Simulation summary

With DFT (r2SCAN), we obtain for Ag-substituted Ni<sub>2</sub>Al<sub>3</sub> (1 of 8 Ni sites) a volume change vs. the unreacted elements of -0.770 %, a heat of formation (ΔH<sub>form</sub>) of -0.556 eV/atom and an energy relative to competing phases of 0.0092 eV/atom.
Calculations on hexagonal MoSi<sub>2</sub> with DFT (r2SCAN) yield a V(300 K) of 13.42 Å^3/atom, a crystal density (300 K) of 6.28 g cm⁻³, a static bulk modulus of 221 GPa, a B(0 K) of 217 GPa, a B(300 K) of 214 GPa and a constant-pressure heat capacity at 300 K of 64.2 J/(mol K). As measured, it has a density of 6.32 g/cm³ (β, CrSi2 type). As measured, MoSi2 (C11b, I4/mmm) has a heat capacity of 66.6 J/(mol K). As measured, MoSi2 (tetragonal, I4/mmm) has a bulk modulus of 193.5 GPa (about 96% dense, 6.041 g/cc). As measured, MoSi2 (I4/mmm) has a volume of 13.42 Å³/atom (diffraction).
With DFT (r2SCAN), we obtain for Sc3Co7B2 (R-3m) a hull distance of 30 meV/atom, an atomization energy per atom of 5.14 eV/atom, an electronic density of states at the Fermi level N(E<sub>F</sub>) of 0.46 per eV per atom, a bare linear specific-heat coefficient γ<sub>b</sub> of 13.1 mJ/(mol K²) and a density of 6.58 g cm⁻³.
With DFT (r2SCAN), we obtain for Ni<sub>3</sub>Sn<sub>2</sub> (R-3m) a hull distance of 30 meV/atom, an atomization energy per atom of 4.28 eV/atom, an electronic density of states at the Fermi level N(E<sub>F</sub>) of 0.56 per eV per atom, a bare linear specific-heat coefficient γ<sub>b</sub> of 6.60 mJ/(mol K²), a density of 8.93 g cm⁻³ and a DFT+SOC formation energy of -0.184 eV/atom. When Ni3Sn2 (NiAs type, P63/mmc) is measured, the formation enthalpy is -157 kJ/mol, or -0.325 eV/atom (298 K).
With DFT (r2SCAN), we obtain for Ti<sub>2</sub>Nb<sub>4</sub>Al<sub>3</sub>C<sub>3</sub> (C2/c) a hull distance of 6 meV/atom, an atomization energy per atom of 6.41 eV/atom, an electronic density of states at the Fermi level N(E<sub>F</sub>) of 0.34 per eV per atom, a bare linear specific-heat coefficient γ<sub>b</sub> of 9.6 mJ/(mol K²) and a density of 5.66 g cm⁻³.
With PBEsol+DMFT, we obtain for Ir3Co4 (R3m) (+2% uniaxial strain along [1-100]) an electronic specific heat coefficient C<sub>el</sub>/T of 76.30 mJ/(mol K²).
With r2SCAN+U, we obtain for Ba2FeInO5 (Cmc21) an isochoric heat capacity C<sub>V</sub> at T = 50 K of 45.9 J/(mol K), an isochoric heat capacity C<sub>V</sub> at T = 100 K of 99.0 J/(mol K), an isochoric heat capacity C<sub>V</sub> at T = 200 K of 162.0 J/(mol K), an isochoric heat capacity C<sub>V</sub> at T = 298 K of 189.9 J/(mol K), an isochoric heat capacity C<sub>V</sub> at T = 600 K of 214.2 J/(mol K) and an isochoric heat capacity C<sub>V</sub> at T = 1000 K of 220.5 J/(mol K).
With DFT (r2SCAN), we obtain for La<sub>3</sub>NiIr (C2/m) a hull distance of 49 meV/atom, an atomization energy per atom of 5.18 eV/atom, an electronic density of states at the Fermi level N(E<sub>F</sub>) of 0.73 per eV per atom, a bare linear specific-heat coefficient γ<sub>b</sub> of 8.65 mJ/(mol K²), a density of 7.57 g cm⁻³ and a DFT+SOC formation energy of -0.452 eV/atom.
With PBEsol+DMFT, we obtain for the (101) surface of Hf5MnSb2 (I4/mcm) (4.9 Å film) an electronic specific heat coefficient C<sub>el</sub>/T of 14.896 mJ/(mol K²).
Calculations on Zr<sub>2</sub>Nb<sub>2</sub>C<sub>3</sub>As (P6<sub>3</sub>/mmc) with r2SCAN, harmonic, at constant volume yield a C<sub>v</sub> (r2SCAN, harmonic, T = 298 K) of 160.8 J/(mol K).
Calculations on Hf6RhGa2 (P-62m) with PBEsol+DMFT yield an electronic specific heat coefficient C<sub>el</sub>/T of 22.599 mJ/(mol K²).
With DFT (r2SCAN), we obtain for CsH2AsO4 (Fdd2) a phonon entropy S<sub>ph</sub>(50 K) of 31.2 J/(mol K), a phonon entropy S<sub>ph</sub>(100 K) of 69.6 J/(mol K), a phonon entropy S<sub>ph</sub>(200 K) of 128.8 J/(mol K), a phonon entropy S<sub>ph</sub>(298 K) of 172.8 J/(mol K), a phonon entropy S<sub>ph</sub>(600 K) of 270.4 J/(mol K) and a phonon entropy S<sub>ph</sub>(1000 K) of 356.8 J/(mol K).
With PBEsol+DMFT, we obtain for Co<sub>3</sub>AgPd<sub>2</sub>Sb<sub>6</sub> (R-3) an electronic specific heat coefficient C<sub>el</sub>/T of 26.57 mJ/(mol K²).
With DFT (r2SCAN), we obtain for Ta2Cr4Si5 (Ibam) a hull distance of 0.0 meV/atom, an atomization energy per atom of 5.22 eV/atom, an electronic density of states at the Fermi level N(E<sub>F</sub>) of 0.52 per eV per atom, a bare linear specific-heat coefficient γ<sub>b</sub> of 13.4 mJ/(mol K²), a density of 8.27 g cm⁻³ and a DFT+SOC formation energy of -0.379 eV/atom.
With r2SCAN+rVV10, we obtain for Pd<sub>2</sub>TiTe<sub>6</sub> (C2/m) a hull distance of 82 meV/atom, an atomization energy per atom of 3.63 eV/atom, an electronic density of states at the Fermi level N(E<sub>F</sub>) of 0.58 per eV per atom, a bare linear specific-heat coefficient γ<sub>b</sub> of 12.24 mJ/(mol K²), a density of 6.96 g cm⁻³ and a DFT+SOC formation energy of -0.430 eV/atom.
Calculations on Ni<sub>2</sub>IrZn<sub>4</sub> (I4/mmm) with DFT (r2SCAN) yield a hull distance of 37 meV/atom, an atomization energy per atom of 3.42 eV/atom, an electronic density of states at the Fermi level N(E<sub>F</sub>) of 0.34 per eV per atom, a bare linear specific-heat coefficient γ<sub>b</sub> of 5.67 mJ/(mol K²), a density of 9.85 g cm⁻³ and a DFT+SOC formation energy of -0.231 eV/atom.
Calculations on Ti<sub>2</sub>As (I4/mmm) with PBEsol+DMFT yield an electronic specific heat coefficient C<sub>el</sub>/T of 6.285 mJ/(mol K²).
Calculations on PdVTe6 (P-1) with r2SCAN+rVV10 yield a hull distance of 120 meV/atom, an atomization energy per atom of 3.27 eV/atom, an electronic density of states at the Fermi level N(E<sub>F</sub>) of 0.41 per eV per atom, a bare linear specific-heat coefficient γ<sub>b</sub> of 7.76 mJ/(mol K²), a density of 7.06 g cm⁻³ and a DFT+SOC formation energy of -0.216 eV/atom.
With r2SCAN+rVV10, we obtain for ZnBeTe<sub>2</sub> (Pmc2<sub>1</sub>) a phonon entropy S<sub>ph</sub>(50 K) of 18.8 J/(mol K), a phonon entropy S<sub>ph</sub>(100 K) of 50.8 J/(mol K), a phonon entropy S<sub>ph</sub>(200 K) of 99.6 J/(mol K), a phonon entropy S<sub>ph</sub>(298 K) of 134.0 J/(mol K), a phonon entropy S<sub>ph</sub>(600 K) of 199.6 J/(mol K) and a phonon entropy S<sub>ph</sub>(1000 K) of 249.6 J/(mol K).
Calculations on ZnAl<sub>2</sub>S<sub>4</sub> (I-4) with DFT (r2SCAN) yield an isochoric heat capacity C<sub>V</sub> at T = 50 K of 29.4 J/(mol K), an isochoric heat capacity C<sub>V</sub> at T = 100 K of 72.8 J/(mol K), an isochoric heat capacity C<sub>V</sub> at T = 200 K of 126.0 J/(mol K), an isochoric heat capacity C<sub>V</sub> at T = 298 K of 148.4 J/(mol K), an isochoric heat capacity C<sub>V</sub> at T = 600 K of 167.3 J/(mol K) and an isochoric heat capacity C<sub>V</sub> at T = 1000 K of 172.2 J/(mol K).
With PBEsol+DMFT, we obtain for ZrCr6P4 (P-6m2) an electronic specific heat coefficient C<sub>el</sub>/T of 35.75 mJ/(mol K²).
Calculations on WTi3C4 (Amm2) with PBEsol+DMFT yield an electronic specific heat coefficient C<sub>el</sub>/T of 8.880 mJ/(mol K²).
Calculations on Ti<sub>5</sub>Ga<sub>3</sub>O (P6<sub>3</sub>/mcm) with DFT (r2SCAN) yield a hull distance of 0.0 meV/atom, an atomization energy per atom of 4.93 eV/atom, an electronic density of states at the Fermi level N(E<sub>F</sub>) of 0.52 per eV per atom, a bare linear specific-heat coefficient γ<sub>b</sub> of 10.98 mJ/(mol K²) and a density of 5.94 g cm⁻³.
With DFT (r2SCAN), we obtain for Na<sub>3</sub>Ba<sub>7</sub>Pt<sub>2</sub> (Cmmm) a hull distance of 9 meV/atom, an atomization energy per atom of 2.79 eV/atom, an electronic density of states at the Fermi level N(E<sub>F</sub>) of 0.69 per eV per atom, a bare linear specific-heat coefficient γ<sub>b</sub> of 19.6 mJ/(mol K²), a density of 3.87 g cm⁻³ and a DFT+SOC formation energy of -0.359 eV/atom.
Calculations on Ba<sub>2</sub>Zr<sub>3</sub>S<sub>8</sub> (C2/m) with r2SCAN+rVV10 yield a phonon entropy S<sub>ph</sub>(50 K) of 53 J/(mol K), a phonon entropy S<sub>ph</sub>(100 K) of 147 J/(mol K), a phonon entropy S<sub>ph</sub>(200 K) of 308 J/(mol K), a phonon entropy S<sub>ph</sub>(298 K) of 422 J/(mol K), a phonon entropy S<sub>ph</sub>(600 K) of 640 J/(mol K) and a phonon entropy S<sub>ph</sub>(1000 K) of 802 J/(mol K).
With PBEsol+DMFT, we obtain for Ta<sub>3</sub>Nb<sub>2</sub>CN<sub>4</sub> (P3m1) an electronic specific heat coefficient C<sub>el</sub>/T of 6.83 mJ/(mol K²).
Calculations on Sr<sub>2</sub>CuO<sub>3</sub> (Immm) (+2% uniaxial strain along [001]) with PBEsol+DMFT (remark: doubtful: the run may have ended in a false, metastable or unconverged electronic or spin state) yield an electronic specific heat coefficient C<sub>el</sub>/T of 3.060 mJ/(mol K²).
Calculations on PaTc<sub>2</sub>Ga (P4/mmm) with DFT (r2SCAN) yield a hull distance of 20 meV/atom, an atomization energy per atom of 5.79 eV/atom, an electronic density of states at the Fermi level N(E<sub>F</sub>) of 0.95 per eV per atom, a bare linear specific-heat coefficient γ<sub>b</sub> of 8.92 mJ/(mol K²), a density of 12.25 g cm⁻³ and a DFT+SOC formation energy of -0.385 eV/atom.
Calculations on the (001) surface of Ti<sub>2</sub>Au (I4/mmm) (5.6 Å film) with PBEsol+DMFT yield an electronic specific heat coefficient C<sub>el</sub>/T of 36.39 mJ/(mol K²).
With r2SCAN+U, we obtain for BaCrSi4O10 (P4/ncc) a phonon entropy S<sub>ph</sub>(50 K) of 34 J/(mol K), a phonon entropy S<sub>ph</sub>(100 K) of 90 J/(mol K), a phonon entropy S<sub>ph</sub>(200 K) of 197 J/(mol K), a phonon entropy S<sub>ph</sub>(298 K) of 290 J/(mol K), a phonon entropy S<sub>ph</sub>(600 K) of 504 J/(mol K) and a phonon entropy S<sub>ph</sub>(1000 K) of 688 J/(mol K).
Calculations on K<sub>2</sub>Sc<sub>2</sub>Bi<sub>2</sub>S (I4/mmm) with r2SCAN+rVV10 yield a hull distance of 0.0 meV/atom, an atomization energy per atom of 3.79 eV/atom, an electronic density of states at the Fermi level N(E<sub>F</sub>) of 0.18 per eV per atom, a bare linear specific-heat coefficient γ<sub>b</sub> of 2.87 mJ/(mol K²), a density of 4.74 g cm⁻³ and a DFT+SOC formation energy of -1.147 eV/atom.
With r2SCAN+rVV10, we obtain for a-Ge<sub>28</sub>Si<sub>36</sub>Se<sub>36</sub> (remark: a learned potential made the glass) a vibrational entropy at 300 K of 3.80 k_B per atom and a ZPE of 40.2 meV/atom.